formula & symmetry & case & functional & remark & result & experimental value \\
\hline
K2MnCrO4 & Pc & - & r2SCAN+U & - & volume 16.3 Å³ per atom & - \\
cubic Nd$_4$N$_3$H & Pm$\bar{3}$m & - & a learned potential, quasi-harmonic to first order, on a structure that the potential relaxed and DFT didn't & - & mean linear thermal expansion at 300 K by a learned potential 9.5 10⁻⁶/K; mean linear thermal expansion from 300 to 1000 K by a learned potential 10.7 10⁻⁶/K; mean Grüneisen parameter at 300 K by a learned potential 1.65; thermal pressure coefficient at 300 K by a learned potential 3.51 MPa/K; thermal expansion along a at 300 K by a learned potential 9.5 10⁻⁶/K; thermal expansion along b at 300 K by a learned potential 9.5 10⁻⁶/K & - \\
cubic PbCuLi$_2$ & F$\bar{4}$3m & - & LDA & without LO-TO splitting & highest zone-center phonon 390 cm⁻¹ & - \\
rhombohedral W$_3$Ta$_2$ & R$\bar{3}$m & - & PBEsol & - & density of states within about 0.2 eV of the Fermi level 0.402 states/eV per atom; Drude plasma energy (mean over directions) 6.197 eV; Drude plasma energy (in the basal plane) 6.391 eV; Drude plasma energy (along c) 5.788 eV; resistivity times mean free path, ρλ (mean over directions) 10.82 10⁻¹⁶ Ω m²; resistivity times mean free path, ρλ (in the basal plane) 10.29 10⁻¹⁶ Ω m² & - \\
ReAlSi & Ibam & - & HSE06 & - & computed band gap 0.94 eV & - \\
L10 IrTi (111) & - & - & PBE & - & surface energy 2.19 J/m² & - \\
trigonal ZrSSe & P$\bar{3}$m1 & two-dimensional crystal, 3-layer & LDA & - & cleavage energy 0.23 J/m² & - \\
trigonal MoWB & P3m1 & with the lattice vectors of WMoC & LDA & - & density of states within about 0.2 eV of the Fermi level 0.382 states/eV per atom; mean Fermi velocity 5.955 10⁵ m/s & - \\
KSmSn & P4/nmm & - & r2SCAN & 4f moments left out & magnetic moment 0.00 μB per atom & - \\
hexagonal close-packed osmium & - & +1.5% (0001) biaxial strain & LDA & - & density of states within about 0.2 eV of the Fermi level 0.588 states/eV per atom; mean Fermi velocity 7.807 10⁵ m/s & - \\
wurtzite CdSe & P63mc & - & PBE & - & volume 29.6 Å³ per atom & volume = 28.05 Å³/atom (diffraction) \\
monoclinic copper ferrite & Cm & - & r2SCAN & - & magnetisation 0.46 T; size of the spin polarisation at Fermi level 23 %; lead of parallel spins over the best other order -182 meV per magnetic atom & CuFe2O4 (phase not stated): saturation magnetisation = 0.17 T (298 K) \\
rhombohedral Mg$_7$LaRbAs$_6$ & R3 & - & r2SCAN & - & magnetic moment 0.00 μB per atom & - \\
alpha-LiAlO2 & R-3m & -1% uniaxial strain along [0001] & PBE & - & static dielectric constant 12.0 & - \\
antifluorite sodium selenide & Fm$\bar{3}$m & - & HSE06 & - & computed band gap 2.98 eV & - \\
monoclinic ordered Ge$_{0.5}$Si$_{0.5}$P & Cm & - & PBE+D3(BJ) & - & mean spacing of the layers 6.170 Å & - \\
cubic ordered ZnSe$_{0.25}$S$_{0.75}$ & P$\bar{4}$3m & - & HSE06 & - & computed least direct gap 3.03 eV & - \\
hexagonal InRhGd & P$\bar{6}$2m & - & r2SCAN & - & magnetic moment 0.00 μB per atom & - \\
trigonal BeCdSSe & P3m1 & - & PBEsol & - & bulk modulus 66 GPa & - \\
hexagonal Hg$_6$Er$_2$Na & P6/mmm & - & r2SCAN & - & volume 23.2 Å³ per atom & - \\
GeIr2Se2S & P21 & - & r2SCAN+rVV10 & - & magnetic moment 0.00 μB per atom & - \\
orthorhombic ordered GaP$_{0.25}$As$_{0.75}$ & Amm2 & +3% equibiaxial strain in (001), other strain components zero & GFN1-xTB (tight binding) & without LO-TO splitting & highest zone-center phonon 263 cm⁻¹ & - \\
rhombohedral Sc$_2$MgSiO$_6$ & R3 & - & r2SCAN & - & volume 10.0 Å³ per atom & - \\
KCu3Cd(CN)6 & R3 & - & r2SCAN & - & computed least direct gap 1.96 eV & - \\
phosphorus-doped ZnTe containing 11 mol% ZnSe, with a dopant concentration of 10^17.87 cm⁻³, grown at 1000 °C and anion share 0.27 & - & - & HSE (33% exact exchange) & - & acceptor level 0.0836 eV & - \\
Rb2Na2BaP2 & R-3m & - & r2SCAN & - & electronic permittivity 6.50 & - \\
tetragonal BeTi$_2$Ge$_2$ & P4/mbm & - & r2SCAN & - & magnetic moment 0.00 μB per atom & - \\
cubic NiYSb & F$\bar{4}$3m & - & WC & - & hole mass (harmonic mean over directions) 0.256 m_e & - \\
tetragonal TiGeTe & P4/nmm & - & PBEsol & - & magnetic moment 0.00 μB per atom & - \\
tetragonal Ru$_2$LuSi$_2$ & I4/mmm & - & PBE & - & volume 16.4 Å³ per atom & volume = 16.06 Å³/atom (diffraction) \\
rhombohedral BiSbTe$_3$ & R3m & two-dimensional crystal, 2-layer & MACE-MPA-0+D3(BJ) (machine-learned potential) & - & cleavage energy 0.50 J/m² & - \\
hexagonal RhBaTe & P6$_3$/mmc & - & PBE & - & volume 29.1 Å³ per atom & - \\